r2SCAN meta-GGA gives Na3Mg2US6 (space group C2/m, no. 12) a theoretical E_g (direct) of 1.59 eV and a theoretical E_g (with SOC) of 1.33 eV.

MACE-MPA-0 (machine-learned potential) gives CsGaCdBr6 (space group P312, no. 149) a bulk modulus of 10 GPa.

r2SCAN+rVV10 predicts that MnPtS4 (space group C2/m, no. 12) has a valence-band hole effective mass at an angle of 2° to a of 0.39 m_e, a hole eff. mass (b direction) of 1.2 m_e and a valence-band hole effective mass at an angle of 2° to the reciprocal axis c* of 5.4 m_e.

r2SCAN meta-GGA predicts that Cr4As3 (space group Cm, no. 8) has a volume of 16.3 Å^3/atom. When it is measured, the volume is 15.15 Å³/atom (diffraction).

r2SCAN with HSE06 band edges predicts that substitutional N on the O site in SnGe3O8 (space group Immm, no. 71) (on the 4j site with fractional coordinates 0.5, 0, 0.31) has a number of singly occupied orbitals in the 0 charge state of 1 and a number of singly occupied orbitals in the -1 charge state of 0.00.

r2SCAN meta-GGA gives CuNiAsS2 (space group Cmc21, no. 36) a Fermi-level DOS projected onto Cu 3d orbitals (per eV per Cu atom) of 0.31, a Fermi-level DOS projected onto Ni 3d orbitals (per eV per Ni atom) of 0.58, a Fermi-level DOS projected onto As 4s orbitals (per eV per As atom) of 0.083, a Fermi-level DOS projected onto As 4p orbitals (per eV per As atom) of 0.16 and a Fermi-level DOS projected onto S 3p orbitals (per eV per S atom) of 0.38.

r2SCAN+rVV10 gives the (130) face of Ba4BiS2 (space group Cmcm, no. 63) a surface formation energy of 0.46 J m⁻².

r2SCAN+rVV10 gives CuCdAlTe3 (space group Cm, no. 8) a hull distance of 16 meV per atom, an atomisation energy per atom of 3.21 eV atom⁻¹, a mass per unit volume of 5.52 g/cm³ and a formation energy E_f calculated with spin–orbit coupling (SOC) of -0.412 eV atom⁻¹.